Computed values

[PBEsol] orthorhombic CdTe [Cmc2_1, no. 36]: volume = 34 Å³/atom; vs experiment: CdTe (F-43m): volume 34.01 Å³/atom (diffraction)
[PBE+D3(BJ)] trigonal Zr2WMoS8 [P3m1, no. 156], +1.5% [1-100] uniaxial strain: volume = 20 Å³/atom
[PBEsol] cubic Ru3Rh [Pm-3m, no. 221]: volume = 13 Å³/atom
[r2SCAN+rVV10] orthorhombic CsAg2TaSe4 [Ama2, no. 40], NM calculation: volume = 31 Å³/atom
[r2SCAN+rVV10] HgPt2I6 [P-1]: volume = 35 Å³/atom
[WC] BeZnS2 [P3m1]: volume = 17 Å³/atom
[r²SCAN] rhombohedral Ta8Nb2Hg4C5 [R-3m, no. 166]: volume = 16 Å³/atom
[PBEsol] HfZrN2 [P4/nmm]: volume = 12 Å³/atom
[optB86b-vdW] orthorhombic TeIBr [Pnma, no. 62]: volume = 35 Å³/atom
[PBE] antifluorite K2Te: volume = 46 Å³/atom; vs experiment: volume 46.50 Å³/atom (diffraction)
[PET-OMat-S (machine-learned potential)] rock-salt LaTe [Fm-3m]: volume = 34 Å³/atom; vs experiment: volume 32.91 Å³/atom (diffraction)
[SevenNet-l3i5 (machine-learned potential)] tetragonal MgHgS2 [P-4m2, no. 115], -2% (001) biaxial strain: volume = 25 Å³/atom
[PBEsol] rutile GeO2 [P42/mnm]: volume = 9 Å³/atom; vs experiment: volume 9.23 Å³/atom (diffraction)
[r²SCAN] trigonal Rb2TlI3 [P-3m1, no. 164]: volume = 48 Å³/atom
[r²SCAN] cubic AuGaAl [F-43m, no. 216]: volume = 18 Å³/atom
[rigid-ion Morse (force field)] rutile SnO2 [P4_2/mnm, no. 136], +0.75% (001) biaxial strain: volume = 12 Å³/atom; vs experiment: unstrained SnO2 (P42/mnm): volume 11.91 Å³/atom (diffraction)